3R-tantalum carbosulfide (R-3m); r²SCAN+D3(BJ); lattice constant a: 3.273 Å; lattice constant c: 25.57 Å; density: 9.198 g/cm³; mean distance to the nearest neighbour: 2.328 Å; shortest distance from C to its first shell of neighbours: 2.228 Å; longest distance from C to its first shell of neighbours: 2.228 Å [observed: a = 3.276, c = 25.62 Å (3-layer polytype, powder)]
tetragonal scandium oxide fluoride (P41212); DFT-HSE06; lattice constant a: 4.884 Å; lattice constant c: 6.370 Å
YSc4CuS8 (R3m), Br substituting for S (next to 1 Cu and 3 Sc), 1 in 16; DFT-r2SCAN; lattice constant a: 7.525 Å; lattice constant c: 18.97 Å; mean distance from the doped site to its 4 nearest neighbours: 2.859 Å; change in volume per atom: 1.403 %
orthorhombic ordered Cd0.8Zn0.2Te (Imm2); DFT-r2SCAN; lattice constant a: 4.564 Å; lattice constant b: 22.89 Å; lattice constant c: 6.473 Å; density: 5.663 g/cm³; mean distance to the nearest neighbour: 2.763 Å
C18H12N4 (P-1), at 1 GPa; r²SCAN+D3(BJ); lattice constant a: 6.280 Å; lattice constant b: 7.299 Å; lattice constant c: 7.808 Å; density: 1.420 g/cm³; mean distance to the nearest neighbour: 1.140 Å; shortest distance from C to its first shell of neighbours: 1.080 Å [observed: C18H12N4 (P-1): a = 6.389, b = 7.608, c = 8.311 Å (single crystal, 295 K, single-crystal X-ray diffraction, on the paper's own axes)]
trigonal Sb2Ga2SSe5 (P-3m1); r²SCAN+D3(BJ); lattice constant a: 3.811 Å; lattice constant c: 18.83 Å; density: 5.677 g/cm³; mean distance to the nearest neighbour: 2.668 Å; shortest distance from Sb to its first shell of neighbours: 2.740 Å; longest distance from Sb to its first shell of neighbours: 2.866 Å
W2MoS4Te2 (Cm); r²SCAN+D3(BJ); lattice constant a: 17.00 Å; lattice constant b: 3.289 Å; lattice constant c: 6.813 Å; density: 7.670 g/cm³; mean distance to the nearest neighbour: 2.471 Å; β of the conventional cell: 105.7 °
orthorhombic K2CuNbS4 (Fddd); rVV10; lattice constant a: 5.590 Å; lattice constant b: 12.998 Å; lattice constant c: 22.823 Å [observed: a = 5.585, b = 13.132, c = 23.126 Å (diffraction, on the paper's own axes)]
monoclinic Hf3TiC2N2 (C2/m); DFT-r2SCAN; lattice constant a: 5.541 Å; lattice constant b: 3.199 Å; lattice constant c: 20.90 Å
SbTeBr (C2/m), P substituting for Te, 1 in 12; r²SCAN+D3(BJ); lattice constant a: 15.00 Å; lattice constant b: 4.131 Å; lattice constant c: 7.169 Å; mean distance from the doped site to its 3 nearest neighbours: 2.594 Å; change in volume per atom: -1.760 %
tetragonal Fe6NiPtN2 (I4/mmm); DFT-r2SCAN; lattice constant a: 5.399 Å; lattice constant c: 7.632 Å; density: 9.209 g/cm³; mean distance to the nearest neighbour: 2.067 Å
Pb4(BO3)2(SO4) (P21/c); PBE0; lattice constant a: 7.031 Å; lattice constant b: 16.054 Å; lattice constant c: 9.626 Å; cell angle β: 109.32 degrees
delafossite YCuO2 (R-3m), -1.2% biaxial strain in the (10-10) plane; DFT-HSE06; lattice constant a: 3.537 Å; lattice constant c: 16.91 Å; density: 5.071 g/cm³; mean distance to the nearest neighbour: 1.923 Å; shortest distance from O to its first shell of neighbours: 1.810 Å; longest distance from O to its first shell of neighbours: 1.810 Å [observed: unstrained YCuO2 (delafossite, R-3m): a = 3.533, c = 17.136 Å]
skutterudite SrPt4Ge12, gold atom occupying a platinum lattice site, Au doping level: 25%; DFT-r2SCAN; lattice constant a: 8.717 Å; mean distance from the doped site to its 6 nearest neighbours: 2.595 Å; change in volume per atom: 1.186 %
trigonal In3AlP3As (P3m1), -2.25% (0001) biaxial strain; DFT-HSE06; lattice constant a: 4.028 Å; lattice constant c: 13.73 Å; density: 4.642 g/cm³; mean distance to the nearest neighbour: 2.473 Å; shortest distance from Al to its first shell of neighbours: 2.367 Å; longest distance from Al to its first shell of neighbours: 2.433 Å
Ba4PbSn3O12 (Im-3m); DFT-r2SCAN; lattice constant a: 8.340 Å